* NaCrSe2 [P-3m1], at 4.5 GPa: r²SCAN+SOC total magnetic moment per atom 0.75 μB/atom [expt.: NaCrSe2 (R-3m) at ambient pressure: saturation moment per atom = 0.75 μB (single crystal, in a saturating field, 2 K, SQUID magnetometry)]
* tetragonal TlSe [I4/mcm], (110) surface: r²SCAN+rVV10 surface IP 4.50 eV
* Mo2O2I7Br [P1]: r²SCAN+rVV10 calculated energy band gap 0.00 eV
* NiTi2S4 [C2/m], (40-1) slab, terminated by S over Ti: r²SCAN E_vac − E_F 5.15 eV
* ZnCrF6 [R-3], at 300 K: r²SCAN+U C_V 2.87 MJ/(m³ K)
* AgNb3O8 [Ibam], O_i defect, in equilibrium with the phases into which the crystal would decompose: r²SCAN with HSE06 band edges (remark: further charges may be stable) defect formation energy ΔH_D,q (q = 0, E_F = E_V) 1.91 eV, defect formation energy ΔH_D,q (q = -2, E_F = E_V) 5.18 eV
* zinc-blende AlP [F-43m]: SCAN zone-center transverse-optic mode frequency ω_TO 443 cm-1 [expt.: zone-centre TO phonon = 54.6 meV (300 K)]
* Ra2YO3Cl [P4/nmm]: r²SCAN in-plane (ab) hole effective mass 2.1 m0
* Fr2CuH3 [C2/c]: r²SCAN V_zz(Fr) 22.3 ×10²¹ V/m², asymmetry parameter of the electric field gradient at Fr 0.37, V_zz(Cu) 18.0 ×10²¹ V/m², asymmetry parameter of the electric field gradient at Cu 0.05, modulus of the copper nuclear quadrupole coupling e²Qq/h 95.9 MHz, highest Cu NQR frequency 48.0 MHz
* rhombohedral RbNdS2(0001) on a hexagonal InN(0001)A substrate: r²SCAN+rVV10 with HSE06 band edges (remark: 4f levels left out) band offset VBM(film) − VBM(substrate) 1.19 eV, band offset CBM(film) − CBM(substrate) 3.58 eV
* K2SrPbO4 [P2/m]: r²SCAN K 3p orbital occupancy per atom 6.0, occupied K 3p band center relative to the valence band maximum -12.21 eV, Pb 6s orbital occupancy per atom 1.1, occupied Pb 6s band center relative to the valence band maximum -6.25 eV, Pb 6p orbital occupancy per atom 1.0, occupied Pb 6p band center relative to the valence band maximum -2.42 eV
* Zr5AlPb2 [I4/mcm], neutral Zr vacancy, site 4b at 0 0.5 0.25, Zr-rich: r²SCAN formation energy without structural relaxation 1.95 eV, total moment difference (final − initial) 4 μ_B